A 2D sheet of CrMnSe4 [P2/m, monoclinic] (1 monolayer) was studied in optPBE-vdW, where its energy of formation equals -0.4 eV/atom.

Within r2SCAN meta-GGA, AsMgPd6 [P4/mmm, tetragonal] is found to have an energy of formation of -0.3 eV/atom.

Within r²SCAN+rVV10, PdScTe3 [P-31c] is found to have an energy of formation of -0.8 eV/atom.

Hg4Ni [Im-3m, cubic] was studied in r2SCAN meta-GGA, where its energy of formation equals 0.0 eV/atom. In experiments on it, the formation enthalpy is -2.4 kcal/mol, or -0.0208 eV/atom.

CoSc6Zn3 [P2_1/m, monoclinic] was studied in r2SCAN meta-GGA, where its energy of formation equals -0.3 eV/atom.

A random solid solution of CaZn3.7Ni1.3 [P6/mmm, hexagonal] was studied in r2SCAN meta-GGA, where its energy of formation equals -0.3 eV/atom.

Ag3Sc3ZrSe8 [R-3m] was studied in r2SCAN meta-GGA, where its energy of formation equals -1.3 eV/atom.

CuCo [Pmma] was studied in DFT (PBEsol), where its energy of formation equals 0.2 eV/atom.

Ag2GeS4Zn [I-42m, tetragonal] was studied in r2SCAN meta-GGA, where its energy of formation equals -0.5 eV/atom. Experimentally, Ag2GeS4Zn (phase not stated) has a formation enthalpy of -449.2 kJ/mol (298.15 K, from equilibrium with GeS, GeS2 and ZnS, extrapolated from about 500 K, EMF of galvanic cells).

CuF6GaSr [C2, monoclinic] was studied in r2SCAN meta-GGA, where its energy of formation equals -2.9 eV/atom.

Within r2SCAN meta-GGA, La3Ni4 [Immm, orthorhombic] is found to have an energy of formation of -0.3 eV/atom.

CdPb2HgSTe3 [Pm] was studied in rSCAN, where its energy of formation equals -0.4 eV/atom.

zircon-type ZrSiO4 was studied in rVV10, where its energy of formation equals -3.3 eV/atom. Experiment gives it a formation enthalpy of -3.516 eV/atom (powder, 298 K, oxide melt solution calorimetry).

mercuric oxide [P3_221, trigonal] was studied in r²SCAN+rVV10, where its energy of formation equals -0.4 eV/atom. As measured, HgO (P3221) has a formation enthalpy of -21.4 kcal/mol (hexagonal, 298 K).

Within r2SCAN meta-GGA, LaCr3Sn [Pmma] is found to have an energy of formation of -0.3 eV/atom.

Within vdW-DF-cx, Pb3Pt2Se2Te3 [R3m, rhombohedral] is found to have an energy of formation of -0.3 eV/atom.

Within r2SCAN meta-GGA, LiLa2RuO6 [P21/c] is found to have an energy of formation of -2.7 eV/atom.

Li2O3Pb2 [P2_1/c, monoclinic] was studied in r²SCAN+rVV10, where its energy of formation equals -1.5 eV/atom.

Cu2Hf3Zn3 [P-62m, hexagonal] was studied in r2SCAN meta-GGA, where its energy of formation equals -0.2 eV/atom.

Ca2CuFeO3S [P4/nmm, tetragonal] was studied in r2SCAN meta-GGA, where its energy of formation equals -2.1 eV/atom.

PtRhTiZn [F-43m, cubic] was studied in r2SCAN meta-GGA, where its energy of formation equals -0.8 eV/atom.

Within TM, Ag6AlInMg8 [I4/mmm, tetragonal] (remark: doubtful: it includes the strain energy of another functional's geometry) is found to have an energy of formation of -0.1 eV/atom.

Within r2SCAN meta-GGA, AlPd2Sn [P4/mmm, tetragonal] is found to have an energy of formation of -0.6 eV/atom.

Pr6Fe13Au [I4/mcm] was studied in r2SCAN meta-GGA, where its energy of formation equals -0.1 eV/atom.

Within r²SCAN+U, MgCoCm2O6 [P2_1/c, monoclinic] is found to have an energy of formation of -2.7 eV/atom.

Within r2SCAN meta-GGA, Cs3GaGe2O7 [C2/c, monoclinic] is found to have an energy of formation of -2.0 eV/atom.

PtAl4Sn [P4/mmm] was studied in HSE06 hybrid DFT, where its energy of formation equals -0.5 eV/atom.

Within HSE06 hybrid DFT, Cu2LiS4Sb [I-42m, tetragonal] is found to have an energy of formation of -0.5 eV/atom.

Within HSE06 hybrid DFT, Rh6PdCu [C2] (remark: doubtful: it includes the strain energy of another functional's geometry) is found to have an energy of formation of 0.1 eV/atom.

Within WC, C2Hf3S2Zr [P3m1, trigonal] (remark: doubtful: it includes the strain energy of another functional's geometry) is found to have an energy of formation of -1.5 eV/atom.

cubic boron phosphide was studied in HSE06+D3, where its energy of formation equals -0.5 eV/atom. When it is measured, the formation enthalpy is -115.5 kJ/mol (298 K, fluorine combustion calorimetry).

thionyl fluoride [P2_1/c, monoclinic] was studied in HSE06+D3, where its energy of formation equals -1.6 eV/atom.